B2 RuSi by PET-OMat-S (machine-learned potential) (remark: without LO-TO splitting) → highest zone-center phonon frequency 230 cm⁻¹
PdS (P6₃/mmc), lattice parameters set to NiS values by PBEsol (remark: without LO-TO splitting) → highest zone-center phonon frequency 360 cm⁻¹ [observed: unstrained PdS (tetragonal PdS, P42/m): highest zone-centre phonon 400.1 cm⁻¹ (ceramic, 10 K, Raman scattering)]
ordered Hf₀.₅Ti₀.₅Si₂ (F222) by r2SCAN (remark: without LO-TO splitting) → highest zone-center phonon frequency 403 cm⁻¹
ScGaPAs (R3m) by PBEsol (remark: without LO-TO splitting) → highest zone-center phonon frequency 333 cm⁻¹
B2 MgAg by LDA (remark: without LO-TO splitting) → highest zone-center phonon frequency 224 cm⁻¹
alpha-Ti (P63/mmc), -3.6% biaxial strain in the (0001) plane by spline MEAM (force field) (remark: without LO-TO splitting) → highest zone-center phonon frequency 202 cm⁻¹
alpha-NaAlO2 (R-3m) by PBEsol (remark: without LO-TO splitting) → highest zone-center phonon frequency 664 cm⁻¹
defect chalcopyrite CdGa₂S₄ (I-4) by PBEsol (remark: without LO-TO splitting) → highest zone-center phonon frequency 359 cm⁻¹ [observed: highest zone-centre phonon 363 cm⁻¹ (single crystal, room-temperature Raman)]